Calculated properties

Formula; Symmetry; Case; Functional; Result
C10H11NO2; P-1; -; r2SCAN+rVV10; "ΔE_hull 146 meV atom⁻¹; cohesive energy (E_coh) 4.96 eV atom⁻¹; D_calc 1.44 g/cm³"
BiFe2I8; Cm, #8; -; r2SCAN+U+rVV10; "ΔE_hull 84 meV atom⁻¹; D_calc 4.97 g/cm³; formation energy with SOC -0.303 eV atom⁻¹"
Sr3Ta2O7; I4/mmm; -; r2SCAN; product of resistivity and electron mean free path along the least favourable axis 298 ×10⁻¹⁶ Ω m²
CuFeI4; I-4; -; r2SCAN+U+rVV10; "ΔE_hull 56 meV atom⁻¹; D_calc 4.96 g/cm³; formation energy with SOC -0.234 eV atom⁻¹"
ordered BeBr1.5I0.5; Cm, #8; -; TASK; calculated minimum vertical band gap 7.221 eV
Fr2(O2)F6; P1, #1; -; r2SCAN; m*h,b 0.77 m₀
YP5; P21/m; +1.6% uniaxial strain along [010], other dimensions held; MACE-MPA-0 (machine-learned potential); min. optical phonon freq. at Γ (imag. as negative) 88.66 1/cm
Co3Sb5As; P2/m, #10; -; r2SCAN; "Bader volume averaged over Co sites 12.9 Å3; Bader volume averaged over Sb sites 23.0 Å3; Bader volume averaged over As sites 20.3 Å3"
RuBe8Sn3Si4P16; I-4, #82; -; r2SCAN; magnetization M 0.00 μ_B/atom
Nb3SBr3Cl4; P3m1, #156; -; r2SCAN + spin-orbit coupling; "magnitude of the valence-band spin splitting 0.00 meV; CB spin splitting 0.00 meV; spin-splitting parameter α of the conduction band 0.06 eV Å"
Ta2O5; Pmma, #51; mobile holes (h⁺); r2SCAN + spin-orbit coupling; "thermoelectric power (TEP) at 900 K with doping of 1e+18 per cubic centimetre 752 μV K⁻¹; thermoelectric power (TEP) at 900 K with doping of 1e+19 per cubic centimetre 554 μV K⁻¹; thermoelectric power (TEP) at 900 K with doping of 1e+20 per cubic centimetre 358 μV K⁻¹; thermoelectric power (TEP) at 900 K with doping of 1e+21 per cubic centimetre 178 μV K⁻¹"
Zr4GaC2Bi; P-6m2, #187; -; r2SCAN; DOS at EF 0.29 per eV per atom
NaBeAs; P-6m2, #187; -; MN12-SX; calculated minimum vertical band gap 2.028 eV
Mn2Cu; P-1, #2; -; r2SCAN; "Mn-3d N(EF) per eV per Mn atom 0.30; Cu-3d N(EF) per eV per Cu atom 0.055"
La3MgIn12; P4/mmm, #123; -; r2SCAN; "modulus of rigidity (G) 26.2 GPa; Young's modulus of elasticity 67.2 GPa; transverse contraction ratio 0.28; D_calc 7.15 g/cm³; B 51.8 GPa; AU 0.42"
Ta4BC2; Cmcm, #63; -; r2SCAN; "plasma energy ħω_p 3.40 eV; rms electron group velocity at EF 4.10 ×10⁵ m/s; ρ0λ product 18.7 ×10⁻¹⁶ Ω m²; lowest plasma frequency ωp 2.92 eV; largest principal plasma frequency 3.92 eV; product of bulk resistivity and mean free path (ρ0λ) along the optimal axis 15.9 ×10⁻¹⁶ Ω m²"
Co4ZnSi3; R3; -; r2SCAN; volume per atom 11.0 A^3/atom
AgInSiSe4; I-4, #82; -; PET-OMat-S (machine-learned potential); volume per atom 26.9 A^3/atom
ordered Mg0.25Hg0.75Se; R3m, #160; -; PET-OMAD-S (machine-learned potential); formation energy per atom -0.45 eV atom⁻¹
Mg6Ga5Ge; Cmmm, #65; -; r2SCAN; "electric field gradient Vzz at Ge -6.58 ×10²¹ V/m²; EFG asymmetry parameter η at the Ge site 0.30; abs(CQ) for Ge 31.2 MHz; max. NQR freq. (Ge) 5.16 MHz"
infinite-layer CaCuO2; -; temperature: 600 K; r2SCAN; "lattice heat conductivity 4.9 W/(m K); isotopically pure lattice thermal conductivity 5.0 W/(m K); lattice thermal conductivity including grain-boundary scattering (100 nm grains) 4.3 W/(m K); thermal diffusivity of the lattice 1.5 mm²/s; ρc_v 3.39 MJ/(m³ K); Cv-weighted anharmonic phonon linewidth as % of frequency 6.8"
LaGdO3; Pnma, #62; site: Gd; an estimate of Ce³⁺'s light (PBEsol ΔSCF and a learned potential's force constants); "estimated Ce³⁺ Stokes shift 0.24 eV; estimated spectral width of each of the two luminescence bands of trivalent cerium at 300 K 207 meV"
MnGa2Se4; I-42m, #121; -; PBEsol+DMFT; "largest lasting magnetic moment of any d shell in the paramagnetic regime 4.743 Bohr magnetons; max. instantaneous d moment 4.771 Bohr magnetons"
ordered W0.5Mo0.5Be2; P-3m1, #164; -; r2SCAN; "W-5d N(EF) per eV per W atom 0.49; Mo-4d N(EF) per eV per Mo atom 0.54"